Calculated properties

B2 CuPd, at 10 GPa by CHGNet 0.3.0 (machine-learned potential) => volume 13 Å³/atom; vs experimental value: CuPd (Pm-3m) at ambient pressure: volume = 13.34 Å³/atom (diffraction)
WCdCa2O6 (P21/c, monoclinic) by DFT (r2SCAN) => volume 13 Å³/atom
B2 RuTi (Pm-3m, cubic), at 3 GPa by DFT (r2SCAN) => volume 14 Å³/atom; vs experimental value: RuTi (Pm-3m) at ambient pressure: volume = 14.42 Å³/atom (diffraction)
Ti2AlC MAX phase (P63/mmc), -2% biaxial strain in the (0001) plane by DFT (r2SCAN) => volume 13 Å³/atom
Zr3Sc2Sb3 (P63/mcm, hexagonal) by DFT-PBEsol => volume 22 Å³/atom
Pt3Cs2Po4 (Fmmm, orthorhombic) by r2SCAN+rVV10 => volume 35 Å³/atom
graphite (carbon) (P63/mmc, hexagonal), +2.4% biaxial strain in the (0001) plane by r2SCAN+rVV10 => volume 9 Å³/atom; vs experimental value: unstrained C (P63/mmc): volume = 8.82 Å³/atom (diffraction)
CsSbSe4 (C2/c, monoclinic) by r2SCAN+rVV10 => volume 33 Å³/atom
calcium hafnate (R-3, rhombohedral) by r2SCANh => volume 13 Å³/atom
Heusler ScPd2Sn (Fm-3m) by DFT (LDA) => volume 17 Å³/atom; vs experimental value: volume = 17.19 Å³/atom (diffraction)
AlGaO3 (R3m, rhombohedral), +1.5% biaxial strain in the (0001) plane by rev-vdW-DF2 => volume 10 Å³/atom
alane (R-3c, rhombohedral), at 6 GPa by DFT-PBE => volume 7 Å³/atom; vs experimental value: AlH3 (Pnnm) at ambient pressure: volume = 9.52 Å³/atom (293 K, diffraction)